Experimental results

CeFe4P12 (Im-3, 34 atoms per cell, single crystal, 300 K, synchrotron X-ray azimuthal scan) by measurement -> volume of the conventional unit cell 473 Å³, or 13.91 Å³ per atom
KRuO4 (scheelite type, I41/a, Z = 4, X-ray diffraction) by measurement -> volume of the conventional unit cell 408.7 Å³, or 17.03 Å³ per atom
Cu3Mo2O9 (Pna21, 56 atoms per cell, diffraction) by measurement -> volume of the conventional unit cell 769.5 Å³, or 13.74 Å³ per atom
NdS (NaCl type, Fm-3m, 8 atoms per cell) by measurement -> volume of the conventional unit cell 183.3 Å³, or 22.92 Å³ per atom
Cs3BaBiP4O14 (P212121, Z = 4, 273 K, diffraction) by measurement -> volume of the conventional unit cell 1652 Å³, or 17.96 Å³ per atom
YCuSn (P63mc, 6 atoms per cell, powder and single-crystal XRD) by measurement -> volume of the conventional unit cell 128.3 Å³, or 21.38 Å³ per atom
Eu3Fe5O12 (cubic, Ia-3d, Z = 8, powder, 303 K, X-ray diffraction) by measurement -> volume of the conventional unit cell 1948 Å³, or 12.17 Å³ per atom
Mg2TiO4 (qandilite, Fd-3m, 56 atoms per cell, powder, 298 K, XRD Rietveld) by measurement -> volume of the conventional unit cell 601.6 Å³, or 10.74 Å³ per atom